- Ba2MnSe3 (Pnma, No. 62): r2SCAN+rVV10 atomic volume 30.0 Å³ per atom; vs lab value: volume = 30.18 Å³/atom (diffraction)